Calculated properties

nickel orthosilicate olivine, calculated at 600 K / r2SCAN+U / force from third-order IFCs as % of that from second-order IFCs at classical thermal displacements 19 / four-phonon percentage of the total scattering rate of heat-carrying phonons 7 / percentage of lattice thermal conductivity from wave-like tunnelling 10
CrZr24W7N48 in No. 8 / DFT-r2SCAN / volumetric mass density 7.01 g/cm^3 / crystal binding energy relative to isolated atoms 6.73 eV per atom
Ca2VO3 in P-3m1 / r2SCAN+U / Pugh's ratio B/G 1.47 / longitudinal speed of sound 8.04 km/s / transverse sound velocity 4.80 km/s / average sound speed v_avg 5.31 km/s / Debye temp. 685 K / minimum phonon thermal conductivity 1.8 W m-1 K-1
Cu2InAlSeS3 in P1 / an optimally tuned hybrid (PBE-based) / tuned short-range exact-exchange mixing parameter 25.5 % / ⟨r²⟩ − ⟨r⟩² of the Wannier function used for tuning 4.33 Å²
α-zirconium sulfate, calculated at 300 K / DFT-r2SCAN / grain-interior phonon thermal conductivity parallel to a at 100 nm grain size 1.2 W m-1 K-1
Ti4CoIn3 in No. 123 / r2SCAN+SOC / spin magnetization μ₀M 0.08 T
Sr3Ge2B6O16 in No. 2, Li_Sr, 1a position with (x, y, z) = (0, 0, 0) / DFT-HSE06 (remark: further charges may be stable) / acceptor level (0/1-) above E_v 1.03 eV / acceptor level (0/1-) below E_c 5.58 eV
glassy (Ta2O5)0.695(SiO2)0.305 / r2SCAN+rVV10 (remark: a learned potential made the glass) / Cahill-Pohl lower limit to the thermal conductivity at room temperature 0.73 W m-1 K-1 / Cahill-Pohl lower limit to the thermal conductivity at high T 0.77 W m-1 K-1 / compressional wave velocity 3.88 km/s / v_T 2.18 km/s
BiAlO3 in No. 8, constrained to the BiGaO3 lattice / HSEsol / calculated direct band gap 4.070 eV
Hg2Zn3Se4Te in No. 160 / DFT-PBEsol / E_f -0.41 eV per atom
RuFeP2 in P21/m, +0.5% biaxial strain in the (001) plane / DFT-PBEsol / V/N 12.1 Å³ per atom
Na5Er4Si4O16F in No. 82 / DFT-r2SCAN / modulus of rigidity 58.4 GPa / Young's modulus E 151 GPa / transverse contraction ratio 0.30 / volumetric mass density 5.53 g/cm^3 / bulk modulus B 123 GPa / universal anisotropy index A^U 0.14
MgCd2MnTe4 in Pmm2 / r2SCAN+rVV10 / per-atom electron population of the occupied Te(5p) states 5.1 / occupied Te 5p band centre relative to the VBM -1.88 eV
SrRhBi2 in No. 63 / r2SCAN+rVV10 / volumetric mass density 8.94 g/cm^3
Cu2Ga2Te3S in C2 / r2SCAN+rVV10 and r2SCAN / maximum thickness-shear-mode (TSM) coupling coefficient k² 0.2 % / largest thin-film piezoelectric coefficient e_31,f 0.15 C/m2 / (e_31,f²/ε)_max 0.2 GPa
TiIrSn in No. 8 / DFT-r2SCAN / per-atom electron population of the occupied Ti(3d) states 2.8 / occupied Ti 3d band centre relative to the VBM -2.06 eV / per-atom electron population of the occupied Ir(5d) states 8.1 / occupied Ir 5d band centre relative to the VBM -3.18 eV / per-atom electron population of the occupied Sn(5s) states 1.4 / occupied Sn 5s band centre relative to the VBM -8.17 eV
chromium aluminum carbide MAX phase / revPBE / compression modulus 167 GPa [measured: bulk modulus 138 GPa (polycrystal, ultrasonic speeds of sound)]
Cs3Sc2PuTe6 in No. 12 / r2SCAN+rVV10 shifted to the HSE06 gap / RI (long-wavelength limit) 2.53 / high-frequency dielectric constant 6.38 / n at 589 nm 2.79 / optical birefringence (λ → ∞) 0.189 / birefringence (λ = 589 nm) 0.329 / E_onset (direct absorption, α = 1/μm) 2.01 eV
Y2Pt3Si in No. 166, constrained to the Y2Rh3Si lattice / DFT-PBEsol / ρ_0λ along c 8.610 10⁻¹⁶ Ω m²
Sc6SiTe3S2 in C2/m / DFT-r2SCAN / Sc 3d projected DOS at the Fermi level (states/eV per Sc atom) 0.80 / Si 3p projected DOS at the Fermi level (states/eV per Si atom) 0.078 / Te 5s projected DOS at the Fermi level (states/eV per Te atom) 0.005 / Te 5p projected DOS at the Fermi level (states/eV per Te atom) 0.081 / S 3p projected DOS at the Fermi level (states/eV per S atom) 0.037
Pd3PtSb2 in No. 36 / DFT-r2SCAN / unscreened Drude plasma frequency ħω_p 3.14 eV / minimum principal-axis bare plasma energy ħω_p,min 2.92 eV / lowest plasmon frequency 14.88 eV / LSPR quality factor −ε′/ε″ (λ = 633 nm) 0.21 / solar absorptance α_s (opaque) 40 % / visible light transmittance of a 10 nm film 24 %
Mg14CoVO16 in P4/mmm, at 600 K / r2SCAN+U / median mean free path of heat-carrying phonons 70 nm / κ-weighted median phonon speed 5.9 km/s / median τ_ph (heat carriers) 13 ps
TiVB4 in P6/mmm, (10-12) surface / DFT-r2SCAN / work function φ 4.52 eV
cubic K3Sb in Fm-3m, (110) surface, ending in K3Sb over K3Sb / r2SCAN+rVV10 / filled surface-state position with respect to the VB maximum 0.27 eV / energy of the lowest unoccupied surface state below the CBM 0.38 eV / directionally averaged tensile surface stress 0.2 N/m